Simulation summary

GGA-PBEsol gives AlB2-type TiB$_{2}$ a min. optical phonon freq. at Γ (imag. as negative) of 525.5 cm^-1, a coefficient of linear expansion at 300 K averaged over the three principal axes of 4.644 ppm/°C, a basal-plane linear expansion coefficient α$_{⊥}$ at 300 K of 3.498 ppm/°C, a linear thermal expansion coefficient parallel to the c axis at 300 K of 6.936 ppm/°C, a Grüneisen coefficient at a temperature of 300 K of 1.277 and a heat capacity at 300 K under constant pressure of 43.71 J/(mol K). As measured, TiB2 (P6/mmm) has a linear thermal expansion coefficient of 8.1 10⁻⁶/K (AlB2 type), a linear thermal expansion coefficient of 6.63 10⁻⁶/K (polycrystal, in the basal plane, 298 to 1023 K, high-temperature X-ray diffraction), a linear thermal expansion coefficient of 8.65 10⁻⁶/K (polycrystal, along c, 298 to 1023 K, high-temperature X-ray diffraction) and a heat capacity of 44.15 J/(mol K) (298.15 K).

GGA-PBEsol predicts that cubic Hg1 Li1 P1 in F$\bar{4}$3m has a min. optical phonon freq. at Γ (imag. as negative) of 161.6 cm^-1, a coefficient of linear expansion at 300 K averaged over the three principal axes of 17.93 ppm/°C, a Grüneisen coefficient at a temperature of 300 K of 1.596, a heat capacity at 300 K under constant pressure of 70.47 J/(mol K) and an entropy at 298.15 K of 101.82 J/(mol K).

GGA-PBEsol predicts that MgBeSe2 in P3m1 has a min. optical phonon freq. at Γ (imag. as negative) of 66.64 cm^-1, a coefficient of linear expansion at 300 K averaged over the three principal axes of 7.042 ppm/°C, a basal-plane linear expansion coefficient α$_{⊥}$ at 300 K of 10.41 ppm/°C, a linear thermal expansion coefficient parallel to the c axis at 300 K of 0.314 ppm/°C, a Grüneisen coefficient at a temperature of 300 K of 0.717 and a heat capacity at 300 K under constant pressure of 87.64 J/(mol K).

PET-OMAD-S (machine-learned potential) predicts that tetragonal C1 Hf2 N1 in P4/mmm has a min. optical phonon freq. at Γ (imag. as negative) of 150.4 cm^-1, a coefficient of linear expansion at 300 K averaged over the three principal axes of 6.603 ppm/°C, a basal-plane linear expansion coefficient α$_{⊥}$ at 300 K of 6.802 ppm/°C, a linear thermal expansion coefficient parallel to the c axis at 300 K of 6.204 ppm/°C, a Grüneisen coefficient at a temperature of 300 K of 1.804 and a heat capacity at 300 K under constant pressure of 77.64 J/(mol K).

PET-OMAD-S (machine-learned potential) predicts that L12 Pt$_{3}$Sn in Pm$\bar{3}$m (at 3 GPa) has a min. optical phonon freq. at Γ (imag. as negative) of 94.96 cm^-1, a coefficient of linear expansion at 300 K averaged over the three principal axes of 11.08 ppm/°C, a Grüneisen coefficient at a temperature of 300 K of 2.805, a heat capacity at 300 K under constant pressure of 99.76 J/(mol K) and an entropy at 298.15 K of 168.80 J/(mol K).

PET-OMAD-S (machine-learned potential) predicts that half-Heusler TiCoSb in F$\bar{4}$3m has a min. optical phonon freq. at Γ (imag. as negative) of 231.7 cm^-1, a coefficient of linear expansion at 300 K averaged over the three principal axes of 8.704 ppm/°C, a Grüneisen coefficient at a temperature of 300 K of 1.655, a heat capacity at 300 K under constant pressure of 69.69 J/(mol K) and an entropy at 298.15 K of 85.41 J/(mol K).

GGA-PBEsol predicts that cubic Laves phase LaNi$_{2}$ has a min. optical phonon freq. at Γ (imag. as negative) of 104.0 cm^-1, a coefficient of linear expansion at 300 K averaged over the three principal axes of 14.34 ppm/°C, a Grüneisen coefficient at a temperature of 300 K of 1.948, a heat capacity at 300 K under constant pressure of 75.15 J/(mol K) and an entropy at 298.15 K of 116.94 J/(mol K). Experimentally, LaNi2 (phase not stated) has a heat capacity of 77.06 J/(mol K) (298.15 K) and a standard entropy of 121.95 J/(mol K) (298.15 K, heat capacity integration).

GGA-PBEsol gives cubic Ge1 Li2 Zn1 in F$\bar{4}$3m a min. optical phonon freq. at Γ (imag. as negative) of 169.9 cm^-1, a coefficient of linear expansion at 300 K averaged over the three principal axes of 23.97 ppm/°C, a Grüneisen coefficient at a temperature of 300 K of 1.508, a heat capacity at 300 K under constant pressure of 91.56 J/(mol K) and an entropy at 298.15 K of 110.04 J/(mol K).